Simulation summary

compound & symmetry & system & method & remark & result & experiment \\
\hline
Ba$_3$O$_9$W$_2$ & R-3m & - & DFT-r2SCAN & - & volume per atom 14 Å3/atom & Ba3O9W2 (R-3c): volume = 14.77 Å³/atom (diffraction) \\
N$_4$Sr$_3$W & Pmn2$_1$ & vacancy on the tungsten sublattice (V$_{\mathrm{W}}$), in the growth that favours it most & r2SCAN with HSE06 band edges & - & formation energy for E$_F$ in the middle of the band gap 4.27 eV & - \\
cubic double perovskite barium zinc tungstate & - & +3.6% biaxial strain in the (110) plane & DFT-HSE06 & doubtful: two programs disagree under PBEsol & lowest q = 0 optical phonon frequency ν$_{opt}$ (minus sign if imaginary) -46.62 cm⁻¹ & - \\
Rb$_2$Te$_5$ & C2/m & - & r2SCAN+rVV10 & - & band gap pressure coefficient -135 meV/GPa; calculated dE_g/d ln V 2.55 eV; calculated volume deformation potential of the minimum direct band gap 3.25 eV; incompressibility K 18.8 GPa & - \\
N$_3$WY & R3c & - & r2SCAN shifted to the HSE06 gap & - & refractive index in the long-wavelength limit 3.17; ε$_{inf}$ 10.0; RI at 589 nm 3.56; birefringence in the long-wavelength limit 0.399; Δn(589 nm) 0.542; direct-transition absorption onset at α = 1 × 10⁴ cm⁻¹ 2.61 eV & - \\
Bi$_2$ClO$_4$Sm & P4/mmm & - & DFT-r2SCAN & - & average Sm vibrational frequency ω$_{av}$ 138 cm⁻¹; average Bi vibrational frequency ω$_{av}$ 113 cm⁻¹; average O vibrational frequency ω$_{av}$ 390 cm⁻¹; average Cl vibrational frequency ω$_{av}$ 112 cm⁻¹ & - \\
AlGeP & R3m & - & DFT-HSE06 & - & calculated E$_{gap}$ 1.2 eV & - \\
C$_6$H$_4$CuNO$_2$ & Fdd2 & - & r2SCAN+rVV10 & - & E_above_hull 247 meV atom⁻¹; cohesive energy 5.26 eV atom⁻¹; volumetric mass density 2.13 g/cm³ & - \\
lithium orthoniobate (Li$_3$NbO$_4$) & I4/mmm & - & r2SCAN shifted to the HSE06 gap & - & refractive index in the long-wavelength limit 2.09; ε$_{inf}$ 4.36; RI at 589 nm 2.15; birefringence in the long-wavelength limit 0.215; Δn(589 nm) 0.232; direct-transition absorption onset at α = 1 × 10⁴ cm⁻¹ 4.43 eV & - \\
In2PbCl6 & R3 & - & DFT-PBEsol & without LO-TO splitting & highest phonon wavenumber at q = 0 (without LO–TO splitting) 268 cm⁻¹ & - \\
Al$_{12}$Be$_{12}$Li$_5$ & I-43m & - & DFT-r2SCAN & - & formation enthalpy 0.1 eV atom⁻¹ & - \\
F$_9$H$_3$Np & Cc & - & r2SCAN+rVV10 & - & average QTAIM charge of Np 3.20 e; average QTAIM charge of H 0.76 e; average QTAIM charge of F -0.61 e & - \\
Rh2InSi & P4/mmm & - & DFT-r2SCAN & - & plasma frequency 5.27 eV; RMS Fermi velocity 7.40 ×10⁵ m/s; electrical resistivity times electron MFP 15.1 ×10⁻¹⁶ Ω m²; smallest intraband plasma frequency 4.87 eV; maximum plasma frequency 5.98 eV; product of bulk resistivity and mean free path (ρ$_{0λ}$) along the optimal axis 12.4 ×10⁻¹⁶ Ω m² & - \\
GaIr$_4$La$_2$Sb$_3$ & P-4m2 & - & DFT-r2SCAN & - & avg. Bader vol. (La) 21.4 Å^3; avg. Bader vol. (Ir) 23.4 Å^3; avg. Bader vol. (Ga) 14.2 Å^3; avg. Bader vol. (Sb) 19.8 Å^3 & - \\
U2N2S & P-3m1, #164 & - & DFT-r2SCAN & - & number of 6d electrons per uranium atom in filled states 1.8; barycentre of the filled part of the U 6d band referenced to the Fermi energy -4.25 eV; number of 5f electrons per uranium atom in filled states 2.8; barycentre of the filled part of the U 5f band referenced to the Fermi energy -1.29 eV; number of 2p electrons per nitrogen atom in filled states 3.7; barycentre of the filled part of the N 2p band referenced to the Fermi energy -3.82 eV & - \\
crystalline Mo3Ta on amorphous HfSiO4 with 2 O/nm² between them & - & - & DFT-r2SCAN & a learned potential made the glass; this method failed its lab check & EWF 4.253 eV & - \\
Ga2AlSbTe6 & P1 & - & r2SCAN+rVV10 & - & formation enthalpy -0.3 eV atom⁻¹ & - \\
tetragonal arsenic(V) oxide & - & carbon substituting for oxygen (C$_{\mathrm{O}}$), site 8b at 0.02 0.76 0.67, in equilibrium with the phases into which the crystal would decompose & r2SCAN with HSE06 band edges & further charges may be stable & ΔE$_f$(q = 0) with the Fermi energy at the VBM 4.67 eV; ΔE$_f$(q = -1) with the Fermi energy at the VBM 7.99 eV; ΔE$_f$(q = -2) with the Fermi energy at the VBM 10.86 eV & - \\
Mg(CH2N5)2·4H2O & P-1 & - & r2SCAN+rVV10 & - & m$_e$* (20° from c*) 2.5 m₀; m$_e$* at 12° from [110] 5.1 m₀; m$_e$* at 11° from [1−1−1] 12 m₀ & - \\
Ag$_3$ClS & P2$_1$ & - & DFT-r2SCAN & - & electron effective mass 0.28 m₀ & - \\
B$_6$ScV$_2$ & P6/mmm & P6/mmm order with 50% unlike pairs & AM05 & - & volume per atom 8 Å3/atom & - \\
InPPd$_5$ & P4/mmm & on the lattice of Ni5InP & DFT-r2SCAN & - & phonon-limited basal-plane resistivity at 300 K 7.754 μΩ·cm; c-axis resistivity due to electron-phonon scattering at 300 K 4.553 μΩ·cm; EPC constant λ 0.093; electronic MFP λ$_e$ (T = 300 K) 44.80 nm & - \\
Cl$_2$Hg$_3$O$_2$ & P2$_1$/c & - & r2SCAN + spin-orbit coupling & The undoped crystal's own electrons and holes change the coefficient by 10 μV/K or more up to 10¹⁹ per cm³ at 600 K and up to 10²⁰ at 900 K, and the second set's often at heavier doping and lower temperature too. Those values, of which some even have their sign reversed, hang on the gap, and on giving electrons and holes the same relaxation time. r2SCAN usually makes a gap too narrow. HSE06 gives these bands a gap of 1.29 eV & intrinsic carrier concentration at 300 K 1.1e+15 per cm³; intrinsic carrier concentration at 600 K 5.5e+17 per cm³; intrinsic carrier concentration at 900 K 5.5e+18 per cm³ & - \\
BaBr$_5$CsLi$_2$ & P4/mmm & - & r2SCAN+rVV10 & - & Cs-site V$_{zz}$ 4.25 ×10²¹ V/m²; η$_Q$(Cs) 0.00; magnitude of C$_Q$(Cs) 0.353 MHz; highest nuclear quadrupole resonance frequency of cesium 0.076 MHz; Li-site V$_{zz}$ 0.011 ×10²¹ V/m²; η$_Q$(Li) 0.00 & - \\